Simulation summary

MgSO4 (space group I-4) by GLLB-SC → calculated energy gap 10.64 eV
LaRhC2 (space group P41) by GGA-PBE → calculated energy gap 0.00 eV
CaV2O6 (space group C2/m), at p = 3 GPa by r²SCAN → calculated energy gap 3.04 eV
B2 YZn by rVV10 → calculated energy gap 0.00 eV; vs measured: band gap = 0 eV (a metal, no gap)
TlYS2 (space group R-3m) by PBE0@PBE → calculated energy gap 2.80 eV
BaSrTiGeO6 (space group Pmmm) by HSE → calculated energy gap 3.90 eV
AgAu3O6 (space group Pc) by r2SCAN+rVV10 → calculated energy gap 0.66 eV
pyrite FeS2 by GGA-PBE → calculated energy gap 0.46 eV
Li3YBi2Se2S4 (space group P-3m1) by r2SCAN+D4 → calculated energy gap 1.86 eV
Tl2Hg3S4 (space group C2/c), start: r²SCAN by GW (G₀W₀@r2SCAN) → calculated energy gap 2.48 eV; vs measured: optical gap = 2.05 eV (at an unstated temperature)
rock-salt LaP (space group Fm-3m), at p = 2 GPa by DFT-LDA → calculated energy gap 0.00 eV
CuAu-ordered GaAlN2 by GGA-PBEsol → calculated energy gap 2.80 eV
LaScSi (space group I4/mmm) by r²SCAN → calculated energy gap 0.00 eV
Sr2LuNbO6 (space group P21/c) by GW (G₀W₀@r2SCAN) → calculated energy gap 5.31 eV
zinc-blende BP (space group F-43m) by GW (G₀W₀@LDA) → calculated energy gap 2.06 eV; vs measured: band gap = 2.1 eV
Sr4SiI4 (space group C2/m) by HSE → calculated energy gap 0.96 eV
AlBNP (space group P3m1), at 4 GPa by WC → calculated energy gap 1.06 eV
TeSO5 (space group Cc) by G0W0 with spin-orbit coupling → calculated energy gap 5.87 eV
NbCu5 (space group R-3c) by r²SCAN → calculated energy gap 0.00 eV
Ge3Si (space group P-4m2) by DFT-LDA → calculated energy gap 0.15 eV
GaAl3N4 (space group I-42m) by HSE06@PBE → calculated energy gap 4.66 eV; vs measured: Al0.75Ga0.25N (alloy, wurtzite, P63mc): band gap = 5.25 eV (film, 300 K, deep-UV photoluminescence)
Bi2MgTeO6 (space group R-3) by r²SCAN → calculated energy gap 1.52 eV
TiTaWAl5 (space group P4/mmm) by rSCAN → calculated energy gap 0.00 eV
RuAl2 (space group P4/mmm) by WC → calculated energy gap 0.00 eV; vs measured: RuAl2 (Fddd): band gap = 0.3 eV (polycrystal, 95% dense, Arrhenius fit of resistivity above 500 K)